Computed values

Experiment gives Y3Ga5O12 (Ia-3d) a volume of 11.55 Å³/atom (diffraction).
Task: estimate the r²SCAN result for yttrium gallium garnet (Y₃Ga₅O₁₂).
Answer: volume per atom 12 Å3/atom

Task: estimate the r²SCAN+rVV10 result for Fe(110) on HfC(110) (rock salt structure).
Answer: film–substrate separation 1.90 Å

Q: What does GGA-PBEsol give for Zn₃CoMg₂ (No. 166)?
A: The formation energy per atom is -0.2 eV/atom.

Q: What does r²SCAN give for Zr6AuIn (Pm-3)?
A: The total DOS at the Fermi energy calculated with SOC is 0.89 per eV per atom.

Q: What does Boltzmann equation in r²SCAN give for MoGe₂ (molybdenum digermanide) (No. 180) (temperature: 300) (remark: without scattering by electrons)?
A: The directionally averaged lattice contribution to the thermal conductivity at 300 K (DFT, r2SCAN) is 6.8 W m⁻¹ K⁻¹, the lattice contribution to the thermal conductivity along the least conducting axis at 300 K, calculated by solving the BTE with the r²SCAN functional is 5.27 W m⁻¹ K⁻¹ and the r2SCAN Boltzmann-transport lattice thermal conductivity anisotropy (highest/lowest direction) at 300 K is 1.87.

Task: estimate the r²SCAN+rVV10 result for PaSmSe₄ (No. 12).
Answer: avg. Bader vol. (Sm) 18.8 Å^3, avg. Bader vol. (Pa) 20.1 Å^3 and avg. Bader vol. (Se) 36.6 Å^3

Task: estimate the r²SCAN+rVV10 result for YDy₂Rb₃S₆ (No. 12).
Answer: per-atom electron population of the occupied Rb(4p) states 6.0, centroid of the occupied Rb 4p PDOS (E_VBM = 0) -10.13 eV, per-atom electron population of the occupied Dy(5d) states 1.8, per-atom electron population of the occupied Y(4d) states 1.7, per-atom electron population of the occupied S(3p) states 4.9 and centroid of the occupied S 3p PDOS (E_VBM = 0) -1.42 eV

Q: What does HSE give for Ag₂YIO₆ (No. 148)?
A: The theoretical smallest direct band-gap energy E_g,dir is 2.98 eV, the theoretical band gap with SOC is 2.90 eV and the theoretical SOC-corrected minimum direct gap is 2.90 eV.

Q: What does GGA-PBEsol give for Pd₂Ba₃S (No. 65)?
A: The magnetization M is 0.0 Bohr magnetons per atom.

Task: estimate the LDA result for GaIn₃PSb₃ (No. 6).
Answer: formation energy per atom -0.1 eV/atom

Task: estimate the r²SCAN+rVV10 result for Ba8Rh3Pd (R-3m).
Answer: nearest-neighbour bond length d(Ba–Rh) 3.03 Å and nearest-neighbour bond length d(Ba–Pd) 3.13 Å

Q: What does r²SCAN shifted to the HSE06 gap give for AsP₂O₇ (No. 1)?
A: The direct optical absorption onset E_onset at 1 μm⁻¹ is 4.21 eV, the theoretical absorption onset energy minus bandgap is 0.01 eV, the direct optical absorption onset E_onset at 10 μm⁻¹ is 4.36 eV, the absorption coefficient at 589 nm from direct transitions is 0.00 per μm and the ideal solar cell efficiency for a 0.5 μm thick absorber with direct absorption only is 0.0 %.

Q: What does r²SCAN+rVV10 give for MgY₃C₃ (No. 51) (remark: metallic, and in good metals electrons carry most of the heat)?
A: The bulk-to-shear modulus ratio is 1.55, the compressional wave velocity is 5.74 km/s, the transverse wave speed c_T is 3.38 km/s, the mean sound speed is 3.75 km/s, the θ_D is 418 K and the lower limit of lattice thermal conductivity is 0.98 W m⁻¹ K⁻¹.

Task: estimate the HSE result for Ga₂BiSe₄ (No. 126).
Answer: optical dielectric constant 7.81, RI 2.79, optical birefringence 0.063, below-bandgap Fresnel reflectance 0.224 and electronic contribution to the polarizability 31.2 Å³ per formula unit

Task: estimate the r²SCAN+rVV10 shifted to the HSE06 gap result for Cs3Nd2ScTe6 (C2/m).
Answer: refractive index along c* at a wavelength of 589 nm 2.70, refractive index at 589 nm for light polarized along b 3.03 and refractive index for 589 nm light polarised parallel to the a-axis 3.04

Q: What does r²SCAN+rVV10 with HSE06 band edges give for Te vacancy in Hg3BeTe4 (I-42m) (remark: further charges may be stable)?
A: The (+2/0) defect level above the top of the valence band is 0.17 eV, the (+2/0) defect level below the bottom of the conduction band is 0.69 eV, the (0/-2) defect level above the top of the valence band is 0.69 eV and the (0/-2) defect level below the bottom of the conduction band is 0.17 eV.

Task: estimate the HSE06 with spin–orbit coupling result for electrons in the conduction band of InAuS (No. 14).
Answer: maximum S²σ/τ at 600 K for abs(S) ≥ 100 μV/K 32 ×10¹⁰ W/(m K² s)

Q: What does r²SCAN give for the (100) surface plane of AuPd₂Zr₂ (No. 63) (half a plane of Au termination above Zr)?
A: The E_surf is 1.8 J m⁻².

Task: estimate the r²SCAN+SOC result for a Ge_As center in Ba₂As (No. 62) (site fraction 1/8) (remark: doubtful: it includes the strain energy of another functional's geometry).
Answer: ΔE_sub 1.2 eV

Q: What does r²SCAN+rVV10 give for face-centered cubic Au(111)/palmierite-type Sr₃V₂O₈(0001) (remark: this method failed a lab check: work of separation)?
A: The interface separation energy is 0.564 J m⁻².

Q: What does r²SCAN+rVV10 give for Zn₃MgO₄ (No. 8)?
A: The BTE-calculated LTC along the a axis at 300 K using r2SCAN is 26.47 W m⁻¹ K⁻¹, the b-axis κ_l at T = 300 K obtained by solving the BTE with the r²SCAN functional is 31.41 W m⁻¹ K⁻¹, the phonon thermal conductivity along the c axis at 300 K from r2SCAN Boltzmann transport calculations is 25.63 W m⁻¹ K⁻¹, the phonon MFP at 50% of cumulative κ_L at 300 K from the Boltzmann transport equation with r2SCAN is 99.0 nm, the isotope-pure κ_ph at T = 300 K, averaged over directions (BTE, r2SCAN) is 30.21 W m⁻¹ K⁻¹ and the 4ph scattering rate Γ_4ph normalised by the total rate for heat-carrying modes at 300 K (BTE with r2SCAN force constants) is 9.0 %.

Q: What does r²SCAN give for Co₂Tb₄C₃ (No. 10)?
A: The shear modulus of elasticity is 46.8 GPa, the Young's modulus is 121 GPa, the negative ratio of transverse to axial strain is 0.29, the volumetric mass density is 8.15 g/cm³, the modulus of hydrostatic compression is 94.0 GPa and the A_U is 0.90.

Task: estimate the r²SCAN+rVV10 result for rhombohedral perovskite LaCuO₃(101̄4)/orthorhombic Cs₂Se₃(010) (remark: this method failed a lab check: work of separation).
Answer: interface separation energy 0.56 J m⁻²

Task: estimate the r²SCAN+rVV10 result for LaCuSe2 (P21/c).
Answer: u_rms(La) along a at 298 K 0.100 Å, RMS atomic displacement (La, b axis, 298 K) 0.138 Å, square root of the c-axis mean-square displacement (MSD) of La at 298 K 0.085 Å, u_rms(Cu) along a at 298 K 0.119 Å, RMS atomic displacement (Cu, b axis, 298 K) 0.174 Å and square root of the c-axis mean-square displacement (MSD) of Cu at 298 K 0.117 Å

Q: What does r²SCAN with spin–orbit coupling give for Tl₂CsBr₂Cl (No. 139)?
A: The valence-band spin splitting is 0.00 meV, the valence-band spin-splitting coefficient α is 0.00 eV Å, the CB spin splitting is 0.00 meV and the conduction-band spin-splitting coefficient α is 0.00 eV Å.

Q: What does the study of a defect (r²SCAN+rVV10, against HSE06's band edges) give for a Rh_N center in C₅H₄O₂N₄ (No. 2)?
A: The ΔE_f of the defect at midgap under optimal growth conditions for its formation is 2.32 eV.

Q: What does r²SCAN give for baddeleyite-type TiO2 (P21/c)?
A: The average on-site IFC (Ti) is 339 N/m and the average on-site IFC (O) is 234 N/m.

Task: estimate the r²SCAN+rVV10 with HSE06 band edges result for an In_Cd center in Cd₄Te₃Se (No. 215).
Answer: (+1/0) defect level above the top of the valence band 1.43 eV and (+1/0) defect level below the bottom of the conduction band 0.01 eV

Q: What does r²SCAN give for the (110) surface of Al (Fm-3m) (ending in Al over Al)?
A: The shift of the outer Al atoms toward the vacuum, relative to the slab midplane is -0.10 Å.

Task: estimate the r²SCAN+rVV10 result for Sn₃NbS₃Se₅ (No. 6).
Answer: volume per atom 25 Å3/atom

Task: estimate the rVV10 result for Sn₂SiS₂Se₄ (No. 156) (in the unit cell of Sn₂GeS₂Se₄).
Answer: softest optical mode frequency at q = 0 (negative if unstable) 20.79 cm^-1

Q: What does r²SCAN give for the (100) surface plane of C15 Ru₂La (No. 227) (La termination above 2 Ru)?
A: The electron work function is 2.4 eV.